Calculated properties

Formula, Symmetry, Method, Remark, Result, lab value
cobalt monogermanide (CoGe), No. 194, DFT (r2SCAN), "metallic, and in good metals electrons carry most of the heat", bulk/shear modulus ratio 2.64; longitudinal sound velocity 5.63 km/s; transverse acoustic velocity 2.82 km/s; average elastic wave velocity v_m 3.17 km/s; Θ_D 397 K; minimum lattice contribution to the thermal conductivity 1.1 W m-1 K-1, "CoGe (P213): Debye temperature = 403 K (calorimetric, T^3 term of the low-temperature heat capacity)"
Zn2Mo3O8, No. 186, hybrid DFT (HSE06), -, calculated minimum direct energy gap 2.92 eV; calculated band gap with SOC 2.91 eV, "smallest direct gap = 1.9 eV (single crystal, photoelectrochemical photocurrent spectrum), band gap = 1.75 eV (polar hexagonal A2Mo3O8 (kamiokite type), single crystal, optical transmittance)"